Simulation summary

Eliashberg theory (on r2SCAN's linear response, with PBEsol's spin-orbit correction) gives PdBi2 in I4/mcm (spin-orbit: if heavy) an isotropic Eliashberg T$_{c}$ (r2SCAN, SOC-corrected where applicable) of 4.6 K, a r2SCAN superconducting critical temperature from the anisotropic Eliashberg equations with any spin–orbit coupling (SOC) correction applied of 4.7 K, an electron-phonon interaction constant λ of 1.03, a logarithmic average phonon frequency ω$_{log}$ of 6.3 meV, a linear specific heat coefficient γ$_{el}$ (r2SCAN, incl. any SOC correction) of 6.80 mJ/(mol K²) and a clean-limit λ$_{L}$ (r2SCAN, SOC-corrected where applicable) of 70 nm. Measurements on PdBi2 (I4/mmm) find a Sommerfeld coefficient of 7.38 mJ/(mol K²) (at a low temperature, by relaxation calorimetry, on a single crystal). Measurements on PdBi2 (alpha, monoclinic centrosymmetric, C2/m) find an electron–phonon coupling constant of 0.54 (single crystal, by McMillan's formula, heat capacity with McMillan analysis).